DFT results

With HSE, we obtain for GeTeCl in P-1 a calculated electronic band gap of 0.6 eV.

With GGA-PBEsol, we obtain for Ta8Rh in I4/mmm a calculated electronic band gap of 0.0 eV.

With HSE, we obtain for RbBa2RuO5 in Immm a calculated electronic band gap of 2.6 eV.

Calculations on V7Ru in I4/mmm (-1.5% uniaxial strain along [001]) with HSE yield a calculated electronic band gap of 0.0 eV.

Calculations on an ultrathin sheet of MoTe2 with AM05 yield a calculated electronic band gap of 0.0 eV.

With r²SCAN, we obtain for D8m V5Si3 a calculated electronic band gap of 0.0 eV. Experiment gives it a band gap of 0 eV (metallic, no gap).

Calculations on CsSnIBr2 in P4/mmm with HSE yield a calculated electronic band gap of 0.5 eV. In experiments on CsSnIBr2 (alloy, Pm-3m), the band gap is 1.65 eV (optical absorption onset).

Calculations on Sr2RhIrO6 in C2/m with HSE yield a calculated electronic band gap of 0.0 eV.

Calculations on Mn6AlGa2Si3 in Immm with GGA-PBEsol yield a calculated electronic band gap of 0.0 eV.

Calculations on Na2In2GeSe6 in Cc with HSE yield a calculated electronic band gap of 2.4 eV. When it is measured, the band gap is 2.47 eV (powder, UV-vis-NIR diffuse reflectance).

Calculations on HgAlTe2 in I4/mcm with HSE yield a calculated electronic band gap of 0.0 eV.

Calculations on ZrAuGa in F-43m with rSCAN yield a calculated electronic band gap of 0.8 eV.

With HSE, we obtain for K2OsO4 in C2/m a calculated electronic band gap of 2.4 eV.

With GFN1-xTB (tight binding), we obtain for Zr2NbMoS8 in Imm2 a calculated electronic band gap of 0.0 eV.

With HSE, we obtain for Fe2V2O7 in C2/m a calculated electronic band gap of 1.3 eV.

Calculations on CsRb3TeHI in Imm2 (+1.5% shear strain between [100] and [010]) with HSE yield a calculated electronic band gap of 2.8 eV.